First-principles data

PbS (R3) / DFT (PBE) / calculated density: 4.19 g/cm^3 / energy relative to competing phases: 126 meV/atom / crystal binding energy relative to isolated atoms: 3.42 eV/atom [measured: PbS (Fm-3m): cohesive energy 137 kcal/mol; PbS (phase not stated): density 7500 kg/m³ (cubic)]
orthorhombic ruthenium ditelluride (No. 58), on the lattice of FeTe2 / DFT (PBEsol) / theoretical band gap: 0.4 eV [measured: unstrained RuTe2 (Pa-3): band gap 0.39 eV (single crystal, optical absorption)]